Computed values

According to PBEsol, cubic zirconium carbide has an incompressibility of 237 GPa. In experiments on it, the bulk modulus is 206 GPa (298 K).
According to PBEsol+DMFT at 600 K, paramagnetic, TiCo2Pd (P4/mmm) (kelvin: 600) has an Eg (DMFT, paramagnetic) of 0.0 eV.
At the HSE (33% exact exchange) with charged-cell correction level, lithium-doped ZnO with a dopant concentration of 10^15.2 cm⁻³, annealed at 700 °C after growth at 900 °C, an anion share of 0.85 and a hydrogen partial pressure of 10^0 bar (remark: hydrogen from H2 or its compound with the anion, whichever gives it the lower chemical potential) shows an acceptor ionisation energy of 0.499 eV.
According to r²SCAN, LaNi4Si12 (Im-3) (no spin) has a cell volume per atom of 15.4 A^3/atom.
According to PET-OMAD-S (machine-learned potential), wurtzite AlN (P63mc) has a lattice thermal conductivity (κxx + κyy + κzz)/3 at 300 K of 291.9 W/(m·K), a κph(300 K) perpendicular to the c axis of 298.5 W/(m·K), a lattice thermal conductivity in the c direction at 300 K of 278.7 W/(m·K) and an average κL at 300 K (isotopically pure) of 292.3 W/(m·K). Experiment gives it a thermal conductivity of 285 W/(m K) (300 K), a thermal conductivity of 2.5 W/(cm K) (wurtzite, single crystal, 300 K) and a thermal conductivity of 285 W/(m K) (295 K).
According to PBE, B4RuTa4 (#71) has an enthalpy of formation of -0.74 eV per atom.
According to r²SCAN, AgMoZn6 (#225) has a total magnetic moment per atom of 0.00 Bohr magnetons per atom.
According to r²SCAN+rVV10, potassium tetrafluoroferrate(III) (#36) has a maximum on-site magnetic moment of 3.91 μ_B, a volume magnetization μ0M of 0.00 T and a FM stabilisation energy against the most favourable competing order of -105 meV per magnetic atom.